First-principles data

[r2SCAN] Li5BC2 (#12): mean atomic volume = 11.1 Å³ per atom
[PET-OMat-S (machine-learned potential)] ilmenite-type CdTiO3: mean atomic volume = 12.3 Å³ per atom; vs experiment: volume 11.85 Å³/atom (diffraction)
[r²SCAN+rVV10] Cu2ZnS2 (#122): mean atomic volume = 18.5 Å³ per atom
[r2SCAN] Li2CeF6 (#162): mean atomic volume = 11.9 Å³ per atom
[PET-OMat-S (machine-learned potential)] Al3PN2 (Cmc21): mean atomic volume = 13.2 Å³ per atom
[r²SCAN+rVV10] YThBi (P4/nmm): mean atomic volume = 30.6 Å³ per atom
[PBEsol] fluorite CdF2: mean atomic volume = 13.0 Å³ per atom; vs experiment: volume 13.03 Å³/atom (diffraction)
[r2SCAN] LiZn3 (#194): mean atomic volume = 13.8 Å³ per atom
[PBE] Ce2Al7Sb10 (#115): mean atomic volume = 29.5 Å³ per atom
[LDA] TiSi2C3 (#156), +0.75% biaxial strain in the (0001) plane: mean atomic volume = 11.0 Å³ per atom
[r2SCAN] HfZrFe2H6 (#38): mean atomic volume = 7.9 Å³ per atom
[PBE+D3(BJ)] rock-salt CdO, -1.5% biaxial strain in the (111) plane: mean atomic volume = 13.2 Å³ per atom; vs experiment: unstrained CdO (Fm-3m): volume 12.94 Å³/atom (diffraction)
[PBE] CrCoP (Pnma): mean atomic volume = 11.4 Å³ per atom
[MACE-MPA-0 (machine-learned potential)] SmRuSi (#129), +2.4% biaxial strain in the (001) plane: mean atomic volume = 20.7 Å³ per atom; vs experiment: unstrained SmRuSi (P4/nmm): volume 19.50 Å³/atom (diffraction)
[r2SCAN] ThOs2B3 (#65): mean atomic volume = 12.2 Å³ per atom
[r2SCAN] CaPoO3 (Pnma): mean atomic volume = 15.1 Å³ per atom